First-principles data

Calculations on Pd5InSb (space group P4/mmm) with HSE06 yield a calculated band gap in the presence of spin-orbit coupling of 0.00 eV.
With optB88-vdW, we obtain for a Ca(Mg) center (site 2 of 2) in clinoenstatite-type MgGeO3 (substituted fraction x = 1/8) (remark: doubtful: it includes the strain energy of another functional's geometry) a substitution energy of -0.85 eV.
With r2SCAN, we obtain for In3Ni2Ca (space group Cmcm, no. 63) a plasma frequency ωp of 3.97 eV, a Fermi velocity vF (rms) of 5.16 ×10⁵ m/s, a ρ·λ of 17.5 ×10⁻¹⁶ Ω m², a smallest principal plasma frequency of 3.03 eV, a largest principal value of ωp of 4.50 eV and a ρλ along the most favorable axis of 14.7 ×10⁻¹⁶ Ω m².
With r2SCAN, we obtain for KB6 (space group Pm-3m, no. 221) a formation energy per atom of -0.08 eV per atom.
With r2SCAN+rVV10, we obtain for hexagonal CdSe(10-10) covered by tetragonal Nb3Si2(100) (remark: this method failed a lab check: work of separation) a work of separation per unit area of 1.82 J m⁻².
With r2SCAN + spin-orbit coupling, we obtain for Mg2TlCs2F7 (space group I4/mmm, no. 139) a magnitude of the valence-band spin splitting of 0.00 meV, a k-linear spin-splitting coefficient of the valence band of 0.00 eV Å, a spin-splitting energy ΔE (CB) of 0.00 meV and a spin-splitting parameter α of the conduction band of 0.00 eV Å.
With r2SCAN, we obtain for Sr2As6O11 (space group P1, no. 1) a largest ωLO among the polar modes of 876 cm-1.
Calculations on Zn2Cu3Ni2 (space group P-1, no. 2) with r2SCAN yield a ratio of absorption cross-section to particle volume for a small sphere suspended in water at wavelengths of 400 to 700 nm of 20 μm²/μm³ and a ratio of absorption cross-section to particle volume for a small sphere suspended in water at wavelengths of 700 to 1350 nm of 4.9 μm²/μm³.
Calculations on Hg2MgS3 (space group Cmc21, no. 36) with r2SCAN+rVV10 yield a dE_g/dP of 36.9 meV/GPa, a calculated band gap volume deformation potential of -2.25 eV, a calculated V(∂Eg^dir/∂V) of -2.25 eV and a bulk modulus of elasticity of 60.9 GPa.
Calculations on Nb3S2 (space group I4/mmm, no. 139) with rVV10 yield a volume of 18.2 Å^3/atom.
Calculations on the (101) surface of Cu2InGaTe4 (space group I-4) (ending in Cu over Te, from the bulk band edges) with r2SCAN+rVV10 yield a surface ionization potential of 4.78 eV.
Calculations on Pt3Sc2Si2 (space group Pbam, no. 55) with r2SCAN yield a volume of 16.0 Å^3/atom. Measurements on it find a volume of 15.87 Å³/atom (298 K, diffraction).
Calculations on Mg6CuSi (space group Amm2) with r2SCAN yield a Cu-3d N(EF) per eV per Cu atom of 0.051 and a Si-3p N(EF) per eV per Si atom of 0.45.
With optB86b-vdW, we obtain for Cu2PbO2 (space group C2/c, no. 15) a volume of 15.1 Å^3/atom. In the lab, Cu2PbO2 (C2/c) shows a volume of 15.08 Å³/atom (diffraction).
Calculations on CsInMo2O8 (space group P-3m1) with r2SCAN + spin-orbit coupling yield a magnitude of the valence-band spin splitting of 0.00 meV, a k-linear spin-splitting coefficient of the valence band of 0.00 eV Å, a spin-splitting energy ΔE (CB) of 0.00 meV and a spin-splitting parameter α of the conduction band of 0.00 eV Å.
With PBEsol, we obtain for Mo3Ni2O8 (space group P63mc, no. 186) a magnetization M of 0.00 μ_B/atom.